We ran DFT-r2SCAN on Ni3Pt6InSn2Sb6 (Cmcm) and found that its cell volume per atom is 20.6 Å³ per atom.

When Fe7InN2 (Fm-3m) (-0.75% biaxial strain in the (001) plane) is calculated with DFT-HSE06 (remark: doubtful), the cell volume per atom is 11.7 Å³ per atom.

We ran revTPSS on NaCl-type TmAs and found that its cell volume per atom is 23.0 Å³ per atom. When TmAs (Fm-3m) is measured, the volume is 23.28 Å³/atom (diffraction).

We ran DFT-r2SCAN on intermetallic NbVMoFe (F$\bar{4}$3m) and found that its cell volume per atom is 14.7 Å³ per atom.

When AlB2-type TiB$_{2}$ (P6/mmm) is calculated with HSEsol, the cell volume per atom is 8.3 Å³ per atom. When it is measured, the volume is 8.59 Å³/atom (diffraction).

When intermetallic MgAuGa (F$\bar{4}$3m) is calculated with DFT (LDA), the cell volume per atom is 19.0 Å³ per atom. In experiments on MgAuGa (P-62m), the volume is 17.62 Å³/atom (296 K, diffraction).

When intermetallic PaSc$_{2}$Fe$_{2}$ (Immm) is calculated with DFT-r2SCAN, the cell volume per atom is 17.9 Å³ per atom.

When a configurationally random alloy of BiAl₀.₆₂₅Fe₀.₃₇₅O₃ (#161) is calculated with r2SCAN+U, the cell volume per atom is 11.7 Å³ per atom.

We ran DFT-HSE06 on intermetallic Ni$_{5}$AgCu$_{4}$In$_{2}$ (Cm) and found that its cell volume per atom is 13.1 Å³ per atom.

We ran r2SCAN+rVV10 on Na$_{2}$Ga$_{2}$Te$_{3}$S (C2) and found that its cell volume per atom is 29.8 Å³ per atom.

We ran r2SCAN+SOC on intermetallic CaNi$_{3}$ZnAl (P2/m) and found that its cell volume per atom is 14.7 Å³ per atom.

When cesium manganese iron oxide (CsMnFeO$_{6}$) (P$\bar{3}$1m) is calculated with DFT-r2SCAN (remark: not the ground state), the cell volume per atom is 15.4 Å³ per atom.

When intermetallic TiTaMo$_{5}$ (Fmm2) is calculated with DFT-PBEsol, the cell volume per atom is 15.6 Å³ per atom.

When potassium bismuth scandium selenide (K$_{2}$BiScSe$_{4}$) (P2/m) is calculated with r2SCAN+rVV10, the cell volume per atom is 27.9 Å³ per atom.

We ran DFT-r2SCAN on Sr2Cu6Zn3 (R-3c) and found that its cell volume per atom is 17.1 Å³ per atom.

When zincblende CdSe (+1% biaxial strain in the (110) plane) is calculated with DFT-HSE06, the cell volume per atom is 29.4 Å³ per atom. As measured, unstrained CdSe (P63mc) has a volume of 28.05 Å³/atom (diffraction).

We ran r2SCAN+rVV10 on Ca$_{3}$GeTe$_{4}$ (Pmn2$_{1}$) and found that its cell volume per atom is 31.3 Å³ per atom.

We ran DFT-HSE06 on intermetallic Mn$_{4}$Ni$_{5}$ (I4/mmm) (remark: not the ground state) and found that its cell volume per atom is 13.0 Å³ per atom.

We ran DFT-r2SCAN on sodium cadmium arsenide (NaCd$_{4}$As$_{3}$) (R$\bar{3}$m) and found that its cell volume per atom is 24.6 Å³ per atom. Experiment gives it a volume of 24.12 Å³/atom (200 K, diffraction).

We ran DFT-r2SCAN on KLuP$_{2}$O$_{7}$ (P2$_{1}$/c) and found that its cell volume per atom is 15.2 Å³ per atom.

When (OF$_{2}$)(SF$_{6}$) (Cc) is calculated with r2SCAN+rVV10, the cell volume per atom is 13.0 Å³ per atom.

We ran SevenNet-0 (machine-learned potential) on C15 ZrCo$_{2}$ (Fd$\bar{3}$m) and found that its cell volume per atom is 13.8 Å³ per atom. Experiment gives ZrCo2 (Fd-3m) a volume of 13.89 Å³/atom (diffraction).

When BaLuCuAlO5 (P4mm) is calculated with DFT (LDA), the cell volume per atom is 11.7 Å³ per atom.

We ran DFT-r2SCAN on yttrium gold oxide (Y$_{4}$Au$_{2}$O) (P2$_{1}$/m) and found that its cell volume per atom is 24.5 Å³ per atom.

We ran MACE-MPA-0 (machine-learned potential) on intermetallic Fe$_{3}$Co$_{3}$Pt$_{4}$ (P3m1) and found that its cell volume per atom is 13.5 Å³ per atom.

We ran DFT-r2SCAN on La$_{6}$InGe$_{2}$S$_{14}$ (P3) and found that its cell volume per atom is 24.1 Å³ per atom.

When CdHg$_{2}$ZnTe$_{2}$S$_{2}$ (Cm) is calculated with DFT-PBEsol, the cell volume per atom is 27.8 Å³ per atom.

We ran r2SCAN+rVV10 on intermetallic Ba$_{2}$SrBi$_{2}$ (Cmc2$_{1}$) and found that its cell volume per atom is 45.2 Å³ per atom.

When intermetallic Hf$_{2}$CrMn$_{3}$ (R$\bar{3}$m) is calculated with PET-OMat-S (machine-learned potential), the cell volume per atom is 14.4 Å³ per atom.

We ran DFT-r2SCAN on Hf5Co8Rh2In5 (I4/m) and found that its cell volume per atom is 15.6 Å³ per atom.

We ran DFT-PBEsol on hafnium gold gallium nitride (Hf$_{4}$AuGaN$_{2}$) (P$\bar{6}$m2) and found that its cell volume per atom is 15.3 Å³ per atom.

We ran SCAN+rVV10 on intermetallic Ni$_{2}$CuSn (I4/mmm) and found that its cell volume per atom is 12.7 Å³ per atom. When Ni2CuSn (Fm-3m) is measured, the volume is 13.05 Å³/atom (diffraction).